According to r2SCAN, harmonic, at constant volume, Sr$_2$O(CN$_2$) (R$\bar{3}$m) has a harmonic heat capacity at 298 K by r2SCAN of 114.6 J/(mol K).
According to r²SCAN, NbAl$_3$ (P4/mmm) has an entropy at 298.15 K of 104.16 J/(mol K).
Experimentally, ScS (Fm-3m) has a Sommerfeld coefficient of 5.16 mJ/(mol K²) (below 9 K, from the specific heat, on a polycrystal). Experimentally, ScS (NaCl type, Fm-3m) has a density of 3.66 g/cm³ (298 K). At the r²SCAN level, ScS (P6$_3$/mmc) shows an energy above hull of 100 meV/atom, a cohesive energy of 5.51 eV/atom, a states at Fermi level of 0.43 per eV per atom, an unenhanced Sommerfeld coefficient of 2.02 mJ/(mol K²) and a density of 3.58 g/cm³.
At the r2SCAN+rVV10 level, non-crystalline Sb$_{24}$Ge$_{14}$Te$_{62}$ (remark: a learned potential made the glass) shows a vibrational entropy at 300 K of 5.93 k_B per atom and a zero-point energy of 18.0 meV/atom.
At the r²SCAN level, La$_2$Ga$_2$Ge (Cmcm) shows an energy above hull of 10 meV/atom, a cohesive energy of 4.35 eV/atom, a states at Fermi level of 0.39 per eV per atom, an unenhanced Sommerfeld coefficient of 4.60 mJ/(mol K²) and a density of 6.50 g/cm³.
According to PBEsol+DMFT, Mo$_2$Cr$_3$Fe (R$\bar{3}$m) (same cell size and shape as Nb$_2$Cr$_3$Fe) has an electronic heat capacity coefficient γ of 32.160 mJ/(mol K²).
According to r²SCAN, Ta2AuAl3 (P63/mmc) has an energy above hull of 0.0 meV/atom, a cohesive energy of 5.45 eV/atom, a states at Fermi level of 0.21 per eV per atom, an unenhanced Sommerfeld coefficient of 2.94 mJ/(mol K²), a density of 11.24 g/cm³ and a formation energy with spin-orbit coupling of -0.449 eV/atom.
According to r²SCAN, NbFeCo (Imma) has an energy above hull of 93 meV/atom, a cohesive energy of 5.33 eV/atom, a states at Fermi level of 0.82 per eV per atom, an unenhanced Sommerfeld coefficient of 5.79 mJ/(mol K²) and a density of 8.54 g/cm³.
At the self-consistent phonons (a learned potential corrected by r2SCAN, on DFT's structure as the potential relaxed it when warm) level, K3NO4 (Pnma) shows a temperature from which it is stable by SCPH in a potential corrected to r2SCAN of 0.0 K, an anharmonicity σ, without zero-point motion, at 300 K by SCPH in a potential corrected to r2SCAN of 0.24, a static frequency of the softest mode that doubles the cell at 300 K by SCPH in a potential corrected to r2SCAN of 44 cm⁻¹, a static frequency of the lowest optical mode at Γ at 300 K by SCPH in a potential corrected to r2SCAN of 68 cm⁻¹, a lowest static frequency in the superlattice at 300 K by SCPH in a potential corrected to r2SCAN of 44 cm⁻¹ and a vibrational entropy at 300 K by SCPH in a potential corrected to r2SCAN of 189.6 J/(mol K).
At the r²SCAN level, La3Au2Zn2Ge4 (Immm) shows an energy above hull of 0.0 meV/atom, a cohesive energy of 4.16 eV/atom, a states at Fermi level of 0.41 per eV per atom, an unenhanced Sommerfeld coefficient of 10.6 mJ/(mol K²), a density of 8.43 g/cm³ and a formation energy with spin-orbit coupling of -0.801 eV/atom.
According to r²SCAN, TiTa$_2$Ge$_2$ (P4/mbm) has an energy above hull of 65 meV/atom, a cohesive energy of 6.15 eV/atom, a states at Fermi level of 0.26 per eV per atom, an unenhanced Sommerfeld coefficient of 3.10 mJ/(mol K²), a density of 11.36 g/cm³ and a formation energy with spin-orbit coupling of -0.473 eV/atom.
At the PBEsol+DMFT level, NiO2F (C2221) shows an electronic heat capacity coefficient γ of 29.936 mJ/(mol K²).
At the r²SCAN level, Zr$_3$RhPt$_2$ZnIn$_2$ (Amm2) shows an energy above hull of 13 meV/atom, a cohesive energy of 5.31 eV/atom, a states at Fermi level of 0.60 per eV per atom, an unenhanced Sommerfeld coefficient of 12.78 mJ/(mol K²), a density of 10.54 g/cm³ and a formation energy with spin-orbit coupling of -0.852 eV/atom.
At the r²SCAN level, Cd2Sb2O7 (Fd-3m) shows a vibrational entropy (50 K) of 18 J/(mol K), a vibrational entropy (100 K) of 62 J/(mol K), a vibrational entropy (200 K) of 153 J/(mol K), a vibrational entropy (298 K) of 230 J/(mol K), a vibrational entropy (600 K) of 394 J/(mol K) and a vibrational entropy (1000 K) of 528 J/(mol K).
At the r²SCAN level, Ta2Te (C2/m) shows an energy above hull of 95 meV/atom, a cohesive energy of 6.24 eV/atom, a states at Fermi level of 0.42 per eV per atom, an unenhanced Sommerfeld coefficient of 3.00 mJ/(mol K²), a density of 13.15 g/cm³ and a formation energy with spin-orbit coupling of -0.183 eV/atom.
At the r2SCAN+rVV10 level, BaSrIrSi (R3m) shows an energy above hull of 55 meV/atom, a cohesive energy of 4.70 eV/atom, a states at Fermi level of 0.89 per eV per atom, an unenhanced Sommerfeld coefficient of 8.40 mJ/(mol K²), a density of 5.64 g/cm³ and a formation energy with spin-orbit coupling of -0.549 eV/atom.